First-principles data

According to r2SCAN+rVV10, C7H4CdN4O3 (P21/c) has a zz component of the Cd electric-field-gradient tensor in its principal axis system of 13.5 ×10²¹ V/m² and a (Vxx − Vyy)/Vzz at the Cd site of 0.70.
According to r2SCAN+rVV10, trigonal Ac2GeCl2 (P-3m1, #164) (evaluated at temperature T = 300 K) has a cubic-to-harmonic force ratio in percent at classical thermal displacements of 20, a percentage share of four-phonon interactions in the scattering of heat-conducting phonons of 6 and an off-diagonal contribution to lattice thermal conductivity in percent of 3.
At the DFT (r2SCAN) level, triclinic BaCaAs2O7 (P-1, #2) shows an effective mass of electrons of 0.52 mₑ.
At the DFT (r2SCAN) level, orthorhombic FeNi5 (Cmmm, #65) shows a density of states at the Fermi level of 0.61 per eV per atom.
At the HSE06 with spin-orbit coupling where it matters, averaged at 300 K, over all directions level, monoclinic Cd3Te2S (Cc, #9) (carriers: holes) shows an average hole effective mass (HSE06) of 0.56 mₑ.
At the DFT (r2SCAN) level, HfTi2Ni4Sb4 (I-42m) (remark: signs depend on the cell's orientation) shows a r41^ion of -0.43 pm/V and a r63^ion of -0.50 pm/V.
According to r2SCAN+rVV10, amorphous Ti0.7Nb0.3O2.15 (remark: a learned potential made the glass) has a high-frequency dielectric constant of 5.15 and an ε(0) of 27.3.
At the DFT (r2SCAN) level, orthorhombic YMn2PN (Cmcm, #63) shows a zz component of the P electric-field-gradient tensor in its principal axis system of -1.33 ×10²¹ V/m², a (Vxx − Vyy)/Vzz at the P site of 0.07, a zz component of the N electric-field-gradient tensor in its principal axis system of -1.14 ×10²¹ V/m², a (Vxx − Vyy)/Vzz at the N site of 0.27, a N NQCC (absolute value) of 0.566 MHz and a highest N NQR frequency of 0.462 MHz.
At the DFT (r2SCAN) level, Mn2Al2SiGe (Imma) shows an average distance between Si and its 9 nearest neighbours of 2.582 Å.
According to hybrid DFT (HSE06), orthorhombic Ir2NiCuAl4 (Cmmm, #65) has a lowest ω_opt(Γ) (< 0 if imaginary) of 70.67 cm-1.
At the DFT (r2SCAN) level, trigonal HfTa11C6 (P-3m1, #164) shows a modulus of elasticity in shear of 151 GPa and a Young's modulus E of 380 GPa.
At the DFT (r2SCAN) level, rhombohedral ScCuAu4Al2 (R-3m, #166) shows an intraband plasma frequency of 5.78 eV, a root mean square (RMS) electron velocity on the Fermi surface of 7.65 ×10⁵ m/s, a ρ0 × λ of 11.6 ×10⁻¹⁶ Ω m², a minimum plasma energy ħω_p of 5.40 eV, a max. plasma freq. of 5.97 eV and a product of bulk resistivity and mean free path (ρ0λ) along the optimal axis of 11.0 ×10⁻¹⁶ Ω m².
At the DFT (r2SCAN) level, trigonal Cs2PtC2 (P-3m1, #164) shows an average on-site IFC (Cs) of 28 N/m, an average on-site IFC (Pt) of 210 N/m and an average on-site IFC (C) of 507 N/m.
According to r2SCAN+rVV10 shifted to the HSE06 gap, rhombohedral RbTl2HoCl6 (R3, #146) (remark: 4f levels left out) has a direct-transition absorption onset at α = 1 × 10⁴ cm⁻¹ of 5.40 eV, a calculated absorption threshold measured from the band-gap energy of 0.15 eV, a direct-transition absorption onset at α = 10 × 10⁴ cm⁻¹ of 5.45 eV, a direct-transition absorption coefficient α(589 nm) of 0.00 per μm and an ideal solar cell efficiency for a 0.5 μm thick absorber with direct absorption only of 0.0 %.
At the DFT (r2SCAN) level, ZrPdSi (P21/m) shows a mean Bader charge on zirconium atoms of 1.61 e, a mean Bader charge on palladium atoms of -0.95 e and a mean Bader charge on silicon atoms of -0.66 e.
According to r2SCAN shifted to the HSE06 gap, monoclinic Rb3PbF7 (Cm, #8) has a direct-transition absorption onset at α = 1 × 10⁴ cm⁻¹ of 5.37 eV, a calculated absorption threshold measured from the band-gap energy of 0.43 eV, a direct-transition absorption onset at α = 10 × 10⁴ cm⁻¹ of 5.75 eV, a direct-transition absorption coefficient α(589 nm) of 0.00 per μm and an ideal solar cell efficiency for a 0.5 μm thick absorber with direct absorption only of 0.0 %.
According to hybrid DFT (HSE06), CuAs3O8 (C2/m) has a calculated smallest direct gap of 1.12 eV, a calculated band gap including spin-orbit coupling of 0.96 eV and a calculated spin-orbit-corrected direct band-gap energy of 1.11 eV.
At the r2SCAN+U level, KNaMnSi4O10 (P-1) shows an effective mass of electrons of 0.53 mₑ.
At the hybrid DFT (HSE06) level, orthorhombic CsSc(SeO3)2 (Pnma, #62) shows an ε_inf of 3.02, a refractive index n of 1.74, a Δn of 0.146, a sub-gap reflectivity R of 0.073 and an electronic polarizability of 16.7 Å³ per formula unit.
According to DFT (r2SCAN), monoclinic RbNa2PtF8 (P2/m, #10) has a distance to the convex hull of 40 meV atom⁻¹, a cohesive energy of the solid of 3.52 eV per atom, a theoretical density of 4.17 g/cm^3 and an energy of formation including the spin-orbit interaction of -2.235 eV per atom.
According to DFT (r2SCAN), monoclinic CaNiSi (P2_1/c, #14) has a C46 of -6.8 GPa.
At the r2SCAN with HSE06 band edges level, aluminum replacing zirconium in orthorhombic perovskite strontium zirconium oxide (Pnma, #62) (growth conditions most conducive to defect formation) (remark: further charges may be stable) shows a formation energy E_f of the defect with charge +2 for a Fermi level at the top of the valence band of -0.14 eV, a formation energy E_f of the defect with charge +1 for a Fermi level at the top of the valence band of 0.87 eV, a formation energy E_f of the defect with charge 0 for a Fermi level at the top of the valence band of 1.73 eV and a formation energy E_f of the defect with charge -1 for a Fermi level at the top of the valence band of 2.86 eV.
According to r2SCAN+U+rVV10, rhombohedral manganese(IV) oxide (MnO2) (R-3m, #166) has a ΔEf of -1.78 eV per atom. As measured, MnO2 (P42/mnm) has a formation enthalpy of -520 kJ/mol (298 K, Kubaschewski thermochemical tables).
At the MS-B86bl level, monoclinic arsenic(III) selenide (As2Se3) (C2/m, #12) (4.5 GPa) shows an effective mass of electrons of 0.20 mₑ. Experiment gives As2Se3 (phase not stated) at ambient pressure an electron mass of 0.36 m_e.